Simulation summary

formula	symmetry	system	experiment	functional	result
Ca3Mg4Si4	Immm	-	-	r²SCAN	formation energy from the elements -0.43 eV/atom
rhombohedral perovskite HgTiO3	R3c	-	-	PBE	magnetization M 0.00 μB per atom
stibioclaudetite (SbAsO3)	P21/c	-	-	r2SCAN+D4, averaged at 300 K	⟨mh*⟩ 3.38 m_0
AgCuI2	F-43m	-	-	r2SCAN+D4	ρ 5.76 g cm⁻³; E_hull (compound itself excluded from the hull) 39 meV/atom
YbRhIn4	Pmma	-	-	r²SCAN	computed VBM–CBM gap 0.00 eV
NaIO3	Pnma	-	-	r²SCAN	magnetization M 0.00 μB per atom
Bi2S3	-	two-dimensional structure, two monolayers stacked with a 180° twist, sulfur above sulfur	-	HSE06@PBE	computed lowest direct band-gap energy E_dir 1.671 eV
RbHgF3	P63/mmc	-	-	r²SCAN	high-frequency dielectric constant ε∞ 2.31; lowest optical phonon frequency at Γ 38 cm-1; maximum phonon frequency ω_max at Γ (with NAC) 526 cm-1
Cu3Be2B2S7	C2	NM calculation	-	PBE	formation energy from the elements -0.53 eV/atom
L12 ScAl3	Pm-3m	+0.8% biaxial strain in the (111) plane	-	PBEsol	ρ(300 K) 6.8 μΩ cm
InGa4N3Sb2	Cm	-	-	SevenNet-0 (machine-learned potential)	lowest optical phonon frequency at Γ (imaginary shown as negative) 31.66 cm-1
AlCrVO7	P1	-	-	r²SCAN	formation energy from the elements -2.37 eV/atom
sphalerite (ZnS)	-	ε_[111] = -0.8%, uniaxial	ZnS (cubic, F-43m): thermal conductivity = 27 W/(m K) (single crystal, undoped); unstrained ZnS (F-43m): thermal conductivity = 27 W/(m K) (300 K); unstrained ZnS (zincblende, F-43m): thermal conductivity = 26.4 W/(m K) (273 K, mineral)	PBEsol	lowest optical phonon frequency at Γ (imaginary shown as negative) 283.3 cm-1; average κL at room temperature 44.29 W/m-K; phonon thermal conductivity perpendicular to the c-axis at room temperature 44.72 W/m-K; κL,c(300 K) 43.44 W/m-K; direction-averaged lattice contribution to the thermal conductivity at room temperature with every element isotopically pure 51.81 W/m-K
ZnIn2Se4	I-4	-	ZnIn2Se4 (I-4): electronic permittivity = 6.84 (film, nanostructure, transmittance and reflectance)	r²SCAN	high-frequency dielectric constant ε∞ 6.88
TlSrI3	Cmcm	-	-	PBE	volume 45.1 Å³ per atom
beta-HfNBr	-	-	-	HSE06	computed minimum direct energy gap 3.49 eV
BaCaBi	I4/mmm	-	-	PBE with spin-orbit coupling	PBE+SOC band gap 0.00 eV
antiperovskite La3AlN	Pm-3m	-	-	PBEsol	ρ(300 K) 32.7 μΩ cm
NbReO4Cl4	Amm2	-	-	r2SCAN+rVV10	ρ 3.87 g cm⁻³; E_hull (compound itself excluded from the hull) -7 meV/atom; crystal binding energy relative to isolated atoms 4.87 eV/atom
Y2Se3	R-3m	two-dimensional structure, 2L	-	PET-OMat-S+D3(BJ) (machine-learned potential)	energy of cleavage 0.33 J/m2
rock-salt RbH	Fm-3m	-	-	PBE	arithmetic mean of the Voigt and Reuss shear moduli 8.54 GPa; VRH Young's modulus 20.49 GPa; elastic stiffness c11 24.09 GPa; elastic stiffness c12 5.02 GPa; elastic stiffness c44 7.94 GPa; maximum phonon frequency at Γ (simulation cell) 563.1 cm-1
Tl2SnCl6	Fm-3m	-	-	r2SCAN+rVV10	formation energy from the elements -1.31 eV/atom
AlSe	R3m	-	-	r2SCAN+rVV10	volume 25.0 Å³ per atom
NaMnF3	Cmcm	-	NaMnF3 (Pnma): density = 3.492 g/cm³ (X-ray density)	r2SCAN+U	ρ 3.65 g cm⁻³; E_hull (compound itself excluded from the hull) 19 meV/atom